First-principles data

## Ag₂Y [#74]
DFT-r2SCAN results
heat of formation: -0.27 eV per atom
expt.: Ag2Y (I4/mmm): formation enthalpy -79.8 kJ/mol, or -0.2757 eV/atom (high-temperature direct synthesis calorimetry)

## PdCs₂Se₈ [#142]
DFT-PBE results
heat of formation: -0.52 eV per atom

## UCuAsN [P4/nmm]
DFT-r2SCAN results
heat of formation: -1.07 eV per atom

## SnCdCuAgSe₄ [#82]
DFT-HSE06 results
heat of formation: -0.47 eV per atom

## Ga₂AlAgBa [#44]
DFT-PBEsol results
heat of formation: -0.37 eV per atom

## CaBi [P63/mmc]
r2SCAN+rVV10 results
heat of formation: -0.94 eV per atom

## AgYS₂ [#156]
DFT (LDA) results
remark: doubtful: it includes the strain energy of another functional's geometry
heat of formation: -1.41 eV per atom

## antigorite m = 17 (Mg₄₈Si₃₄O₁₄₇H₆₂)
DFT-PBEsol results
remark: it relaxed far from the starting structure
heat of formation: -2.33 eV per atom
expt.: formation enthalpy -70942 kJ/mol (antigorite, 298 K, natural sample A, slight iron content, drop solution calorimetry)

## SnY₃Li₃S₈ [#166]
DFT-r2SCAN results
heat of formation: -1.78 eV per atom

## Sn₂Rh₂Sr [#129]
r2SCAN+rVV10 results
heat of formation: -0.69 eV per atom

## KDyC₂O₆ [#15]
DFT-r2SCAN results
heat of formation: -2.34 eV per atom

## UAgAc₂S₆ [#146]
r2SCAN+rVV10 results
heat of formation: -1.81 eV per atom

## RhFe₄V [#65]
DFT-r2SCAN results
heat of formation: -0.18 eV per atom

## CdCa₂Sb₂ [#62]
HSE06+D3 results
heat of formation: -0.94 eV per atom

## SnYLaBa₂OS₂ [#129]
r2SCAN+rVV10 results
heat of formation: -2.30 eV per atom

## RbCaLaCl6 [P-31c]
r2SCAN+rVV10 results
heat of formation: -2.67 eV per atom

## perovskite VMnO₃
r2SCAN+U results
heat of formation: -2.29 eV per atom

## MoHfN₂ [#174]
r2SCAN-L results
heat of formation: -1.18 eV per atom

## CuAt [#216]
DFT-PBEsol results
heat of formation: -0.09 eV per atom

## Ga₆InPN₃Sb₃ [#8]
DFT-r2SCAN results
heat of formation: -0.05 eV per atom

## CrMgRbCl₆ [#149], ferromagnetic
DFT-PBEsol results
heat of formation: -1.62 eV per atom

## ordered In₀.₇₅Ga₀.₂₅Te₀.₂₅Se₀.₅S₀.₂₅ [#8], 0% unlike-species pairs, Cm ordering
rev-vdW-DF2 results
heat of formation: -0.45 eV per atom

## α-MoSi2 [I4/mmm]
DFT-r2SCAN results
heat of formation: -0.47 eV per atom
expt.: formation enthalpy -132 kJ/mol

## PdRu₂Y₄ [#166]
DFT-r2SCAN results
heat of formation: -0.46 eV per atom